We ran r²SCAN on GaSiO3 (P-31m) and found that its cell volume per atom is 11.4 Å^3/atom.
When the W-Pd-Pt compound WPdPt (Cmcm) (+3.6% (100) biaxial strain) is calculated with PET-MAD-S 1.6 (machine-learned potential), the cell volume per atom is 15.8 Å^3/atom.
When titanium aluminum tin carbide (Ti6AlSnC2) (Fm-3m) is calculated with PBEsol, the cell volume per atom is 14.5 Å^3/atom.
When the Au-Al compound AuAl (Pnma) is calculated with rVV10, the cell volume per atom is 18.1 Å^3/atom.
When Sc4Hf2TlIn (P4/mmm) is calculated with PET-OMAD-S (machine-learned potential), the cell volume per atom is 22.2 Å^3/atom.
We ran PET-OMAD-S (machine-learned potential) on CaPbSn2Te4 (Imma) (Imma order with 46% unlike pairs) and found that its cell volume per atom is 32.1 Å^3/atom.
When Sc6AlN7 (Immm) is calculated with r²SCAN, the cell volume per atom is 11.0 Å^3/atom.
When Tl3I2Cl (C2/c) is calculated with r2SCAN+rVV10, the cell volume per atom is 38.3 Å^3/atom.
We ran HSE06+D3 on tetragonal BiOI and found that its cell volume per atom is 23.2 Å^3/atom. Measurements on BiOI (P4/nmm) find a volume of 24.34 Å³/atom (295 K, diffraction).
When scheelite LaNbO4 (uniaxial strain ε = +1.5% along [001]) is calculated with SOGGA, the cell volume per atom is 13.8 Å^3/atom. Experimentally, unstrained LaNbO4 (C2/c) has a volume of 13.85 Å³/atom (diffraction).
We ran r2SCAN+U+rVV10 on cesium titanium chloride (Cs3Ti2Cl9) (P63/mmc) and found that its cell volume per atom is 28.8 Å^3/atom. As measured, it has a volume of 29.85 Å³/atom (diffraction).
We ran r²SCAN on the Sc-Ru-Au compound Sc8Ru2Au (Imm2) and found that its cell volume per atom is 20.5 Å^3/atom.
We ran PET-MAD-S 1.6 (machine-learned potential) on the Ta-Sn compound Ta5Sn3 (I4/mcm) and found that its cell volume per atom is 19.1 Å^3/atom.
We ran r²SCAN on yttrium silver fluoride (YAgF4) (Cmmm) and found that its cell volume per atom is 17.2 Å^3/atom.
When vanadium gallium silicide (V6GaSi) (Amm2) is calculated with r²SCAN, the cell volume per atom is 13.2 Å^3/atom.
When cesium rubidium mercury antimonide (Cs2Rb2HgSb2) (R-3m) (+2% (0001) biaxial strain) is calculated with PET-MAD-S 1.6 (machine-learned potential), the cell volume per atom is 54.2 Å^3/atom.
When scandium aluminum nitride (ScAl19N18) (P3m1) is calculated with r²SCAN, the cell volume per atom is 11.0 Å^3/atom.
We ran r²SCAN on the Sr-La-Ag-Zn compound SrLaAgZn (P4mm) and found that its cell volume per atom is 28.4 Å^3/atom.
When Li8Cu (I4/mmm) (-2% biaxial strain in the (100) plane) is calculated with PET-OMat-S (machine-learned potential), the cell volume per atom is 17.1 Å^3/atom.
When barium scandium oxide (BaSc2O2) (I4/mmm) is calculated with LDA, the cell volume per atom is 22.7 Å^3/atom.
When In7N2P4As (R3m) (uniaxial strain ε = -0.75% along [11-20]) is calculated with PBEsol, the cell volume per atom is 22.7 Å^3/atom.
We ran r²SCAN on the Ag-Au-Al compound Ag3Au3Al2 (Pmmm) and found that its cell volume per atom is 16.8 Å^3/atom.
We ran r²SCAN on iridium gallium germanide (IrGaGe) (F-43m) and found that its cell volume per atom is 17.1 Å^3/atom.
When SrSmCuTe3 (Cmcm) is calculated with r2SCAN+rVV10, the cell volume per atom is 30.1 Å^3/atom.
We ran r2SCAN+rVV10 on potassium sodium barium oxide (KNa3Ba2O4) (P21/m) and found that its cell volume per atom is 17.7 Å^3/atom.
When the Ta-W-Pt compound TaWPt6 (P-6m2) is calculated with PET-OMat-S (machine-learned potential), the cell volume per atom is 15.7 Å^3/atom.
We ran r2SCAN+U on a configurationally random alloy of Mg0.25Zn0.75V2O4 (I41/a) and found that its cell volume per atom is 10.6 Å^3/atom.
We ran PBEsol on MgCdSSe (Pmc21) and found that its cell volume per atom is 25.3 Å^3/atom.
We ran r²SCAN on the Co-Mn-Al compound Co2MnAl (P4/mmm) and found that its cell volume per atom is 11.7 Å^3/atom.
We ran r2SCAN+rVV10 on PtOF2 (P21/c) and found that its cell volume per atom is 11.5 Å^3/atom.
We ran r²SCAN on Ba7Mg (Fm-3m) and found that its cell volume per atom is 59.5 Å^3/atom.
We ran optB86b-vdW on orthorhombic Bi2WO6 (Pca21) and found that its cell volume per atom is 13.7 Å^3/atom. When it is measured, the volume is 13.53 Å³/atom (296 K, diffraction).